DFT results

Within HSE06 hybrid DFT, rhombohedral YAgTe2 (#160) is found to have a calculated band gap E_g of 1.3 eV.
When ZnS (phase not stated) is measured, the band gap is 3.6 eV (300 K). cubic zinc sulfide (#205) was studied in HSE06 hybrid DFT, where its calculated band gap E_g equals 2.3 eV.
Within DFT-LDA, tetragonal RuCoGa2 (#123) is found to have a calculated band gap E_g of 0.0 eV.
Within HISS, the tetragonal MnCo4Ge6 (001) surface (#121) (thickness t = 4.3 Å) is found to have a calculated band gap E_g of 0.0 eV.
monoclinic C6H4Br2O2Se (#7) (pressurized to 0.5 GPa) was studied in r2SCAN+D3(BJ), where its calculated band gap E_g equals 3.1 eV.
Within r2SCAN meta-GGA, orthorhombic Au2ZnAl6 (#71) is found to have a calculated band gap E_g of 0.0 eV.
HfPtVS6 (P-31c) was studied in rev-vdW-DF2, where its calculated band gap E_g equals 0.0 eV.
monoclinic Cu2Mg9Zn14Te24 (#6) was studied in DD-r2SCANH with spin-orbit coupling, where its calculated band gap E_g equals 2.1 eV.
Within DD-r2SCANH with spin-orbit coupling, orthorhombic Y3InSe6 (#36) is found to have a calculated band gap E_g of 2.6 eV.
Within GGA-PBEsol, hexagonal NiTa3N2 (#187) is found to have a calculated band gap E_g of 0.0 eV.
tetragonal SrLa2Mn2O7 (#107) was studied in HSE06 hybrid DFT, where its calculated band gap E_g equals 0.0 eV.
Within HSE06 hybrid DFT, monoclinic Rb3La2PmSe6 (#12) (remark: 4f levels left out) is found to have a calculated band gap E_g of 2.9 eV.
orthorhombic Cs4RbCl5 (#71) was studied in HSE06 hybrid DFT, where its calculated band gap E_g equals 6.2 eV.
In the lab, CuSiO3 (dehydrated dioptase, R-3) shows a band gap of 3.52 eV (powder, 300 K, UV-VIS reflectance). Within HSE06 hybrid DFT, CuSiO3 (Pmma) is found to have a calculated band gap E_g of 4.3 eV.
Measurements on YCuTe2 (P-3m1) find a band gap of 0.6 eV (low-temperature trigonal, ceramic). Within HSE06 hybrid DFT, trigonal YCuTe2 (#164) is found to have a calculated band gap E_g of 0.9 eV.
Within r2SCAN+rVV10, monoclinic HgIn4Te3 (#13) is found to have a calculated band gap E_g of 0.0 eV.
In experiments on CoSbS (Pbca), the band gap is 0.62 eV (single crystal, 10 K, absorption edge in optical conductivity). costibite CoSbS (Pmn21) was studied in AM05, where its calculated band gap E_g equals 0.0 eV.
monoclinic CCl3F3Ge (#12) (uniaxial strain ε = +1% along [100]) was studied in DD-r2SCANH, where its calculated band gap E_g equals 9.3 eV.
Within HSE06 hybrid DFT, tetragonal PrGdV2O8 (#119) (remark: 4f levels left out) is found to have a calculated band gap E_g of 4.5 eV.
Within WC, tetragonal Ag2InBSe4 (#82) is found to have a calculated band gap E_g of 0.6 eV.
Within HSE06 hybrid DFT, rhombohedral CePa4N5 (#166) is found to have a calculated band gap E_g of 0.0 eV.
Within r2SCAN meta-GGA, tetragonal Cu4TeSe2S (#82) is found to have a calculated band gap E_g of 0.0 eV.
When CaMnO3 (Pnma) is measured, the band gap is 1.55 eV (onset of optical conductivity). Within HSE06 hybrid DFT, orthorhombic calcium manganite (#74) is found to have a calculated band gap E_g of 2.3 eV.
tetragonal Fr2MoF5 (#123) was studied in HSE06 hybrid DFT, where its calculated band gap E_g equals 3.6 eV.
tetragonal CaWS4 (#88) was studied in PBE0+SOC, where its calculated band gap E_g equals 2.4 eV.
cubic Ba2CrNbO6 (#225) was studied in HSE06 hybrid DFT, where its calculated band gap E_g equals 3.5 eV.
hexagonal TiRhAl (#194) was studied in GGA-PBEsol, where its calculated band gap E_g equals 0.0 eV.
monoclinic Na2Ba3(CN2)4 (#14) was studied in HSE06 hybrid DFT, where its calculated band gap E_g equals 4.6 eV.
tetragonal SmScSi (#139) (lattice parameters set to LuScSi values) was studied in PBEsol+SOC, where its calculated band gap E_g equals 0.0 eV.
RbCeAlS4 (P21/m) was studied in HSE06 hybrid DFT, where its calculated band gap E_g equals 1.4 eV.
Within HSE06 hybrid DFT, trigonal PbNb2S6 (#162) is found to have a calculated band gap E_g of 0.5 eV.
Within HISS, hexagonal Mn6NiAs2 (#189) is found to have a calculated band gap E_g of 0.0 eV.